Within PBEsol, MnRh3Ga2 (P-3m1) is found to have an electron phonon coupling lambda (carriers by spin, minority) of 0.09 and a transport electron phonon coupling (carriers by spin, minority) of 0.10. Within r2SCAN, La5BiTe4 (I4/mmm) is found to have an electron phonon coupling lambda of 0.36, a three lowest branches share of lambda of 14 %, a superconducting temperature of 0.00 K, a superconducting temperature anisotropic of 0.10 K, a Sommerfeld coefficient with phonon enhancement of 19 mJ/(K² mol of formula units) and a states of both spins at Fermi level of 0.59 per eV per atom. Within PBEsol, monoclinic Pd₄Ca₄Si₃ (C2/c) is found to have an electron phonon coupling lambda of 0.37, a three lowest branches share of lambda of 9 %, a superconducting temperature of 0.14 K, a superconducting temperature anisotropic of 0.17 K, a superconducting temperature by McMillan's formula of 0.17 K and a superconducting temperature by Allen and Dynes formula of 0.17 K. Within r2SCAN, SrLaAg2Ge2 (P-3m1) is found to have an electron phonon coupling lambda of 0.38, a three lowest branches share of lambda of 28 %, a superconducting temperature of 0.12 K, a superconducting temperature anisotropic of 0.14 K, a superconducting temperature by McMillan's formula of 0.15 K and a superconducting temperature by Allen and Dynes formula of 0.15 K. rhombohedral ZrB (R3̄m) was studied in r2SCAN, where its electron phonon coupling lambda equals 0.21, its three lowest branches share of lambda equals 50 %, its superconducting temperature equals 0.00 K, its superconducting temperature anisotropic equals 0.00 K, its Sommerfeld coefficient with phonon enhancement equals 1.7 mJ/(K² mol of formula units) and its states of both spins at Fermi level equals 0.30 per eV per atom. Experimentally, ZrB (cubic, Fm-3m) has a superconducting temperature of 3.4 K (extra diffraction lines present). Within r2SCAN, NaCl-type SnAs is found to have an electron phonon coupling lambda of 0.55, a three lowest branches share of lambda of 36 %, a superconducting temperature of 1.6 K, a superconducting temperature anisotropic of 1.6 K, a superconducting temperature by McMillan's formula of 1.8 K and a superconducting temperature by Allen and Dynes formula of 1.8 K. In experiments on it, the electron–phonon coupling constant is 0.62 (by McMillan's formula, from transport and heat capacity measurements) and the superconducting temperature is 3.5 K (NaCl structure). rhombohedral CoFe₇ (R3̄m) was studied in PBEsol, where its electron phonon coupling lambda (carriers by spin, minority) equals 0.25 and its transport electron phonon coupling (carriers by spin, minority) equals 0.26. Within r2SCAN, monoclinic Zn₂Zr₄O (C2/m) is found to have an electron phonon coupling lambda of 0.81, a three lowest branches share of lambda of 37 %, a superconducting temperature of 6.3 K, a superconducting temperature anisotropic of 6.8 K, a superconducting temperature by McMillan's formula of 6.6 K and a superconducting temperature by Allen and Dynes formula of 6.9 K.